First-principles data

| Compound | Space group | Case | Functional | Remark | Result | experiment |
|---|---|---|---|---|---|---|
| rock-salt CaSe | Fm-3m | interstitial H | r2SCAN+rVV10 with HSE06 band edges | - | ZPL energy for electron capture by the 0 charge state 1.56 eV; Franck–Condon shift for electron capture at charge 0 0.78 eV; mean energy of the phonons coupled to electron capture by a center of charge 0 23 meV; lower bound on the Huang–Rhys factor S for electron capture in charge state 0 33.5; classical electron capture barrier ΔEb (initial charge 0) 0.20 eV; emission peak energy for radiative electron capture in charge state 0 0.78 eV | - |
| Au2SiO3 | P2_12_12_1 | - | evGW0 from r2SCAN | - | lowest direct quasiparticle bandgap at the evGW₀ level 2.61 eV | - |
| Sc2Co2Zn | C2/c | - | r2SCAN | - | stiffness coefficient c11 154 GPa; stiffness coefficient c12 72.3 GPa; stiffness coefficient c13 80.8 GPa; stiffness coefficient c22 140 GPa; stiffness coefficient c23 80.2 GPa; stiffness coefficient c33 154 GPa | - |
| CdZnSeS | P3m1 | - | r2SCAN | - | net magnetic moment μ 0.00 μB/atom | - |
| Co2FeNb3Te6 | P31m | - | r2SCAN+rVV10 | - | largest local moment 1.65 μB; magnetic polarization J 0.00 T; energy of the lowest non-ferromagnetic order relative to the ferromagnetic state -14 meV per magnetic atom | - |
| HfTi4S8 | R-3m | - | r2SCAN | - | Hf 5d PDOS at EF (states/eV/Hf atom) 0.35; Ti 3d PDOS at EF (states/eV/Ti atom) 1.26; S 3p PDOS at EF (states/eV/S atom) 0.096 | - |
| Cd(NH3)2S | C2/c | - | r2SCAN+rVV10 | - | mh* along c 0.60 m0; hole effective mass along the b axis 3.1 m0; mh* normal to the bc plane 19 m0 | - |
| SrAg6Al2 | P4/mmm | - | r2SCAN | - | Re(ε) at 633 nm -17; imaginary part of the dielectric function at 633 nm 11 | - |
| Ba4SrCaN2Bi2 | Cmmm | - | SevenNet-0 (machine-learned potential) | - | volume per atom 32.8 Å^3/atom | - |
| CrAu4 | I4/m | - | r2SCAN | - | D(E) averaged from about 0.4 eV below to about 0.4 eV above EF 0.439 states/eV per atom; electron spin polarization in an energy window around EF 36.17 %; highest spin magnetic moment among all atomic sites 3.884 μB | ordered moment 3.2 μB (Au4X structure, for Cr, literature magnetic measurement) |
| Heusler Co2MnGa | Fm-3m | +4.5% uniaxial strain along [111] | HISS | doubtful | lowest optical-branch frequency at the BZ center (negative for an imaginary mode) 137.9 cm-1 | - |
| LaAuAs | - | thin film exposing the (11-20) face, about 9 Å thick (on the ordered crystal's own axes), with Cu for the outermost Au | HSE06 | doubtful: this k-mesh is coarse for a metal | vacuum work function 3.19 eV | - |
| MgZr6Bi | Amm2 | - | r2SCAN | - | bare Drude plasma energy 2.33 eV; smallest eigenvalue of the unscreened plasma frequency tensor 1.92 eV; energy of the lowest plasmon mode 15.70 eV; plasmonic quality factor −ε1/ε2 at 633 nm 0.11; αs (opaque sample) 38 %; visible light transmittance of a 10 nm film 20 % | - |
| crystalline AlV electrode on a-Al2O3, interfacial oxygen 4.5 nm⁻² | - | - | r2SCAN | a learned potential made the glass; this method failed its lab check | effective gate work function φm,eff 3.605 eV | - |
| SrBi2O6 | P-31m | Sr on Bi's site, in equilibrium with the phases into which the crystal would decompose | r2SCAN with HSE06 band edges | further charges may be stable | formation energy with the Fermi level at midgap 3.64 eV | - |
| C6H2F4 | P2_1/c | - | r2SCAN+rVV10 | - | average volume of carbon atoms by Bader partitioning 9.2 Å3; average volume of hydrogen atoms by Bader partitioning 5.4 Å3; average volume of fluorine atoms by Bader partitioning 14.9 Å3 | - |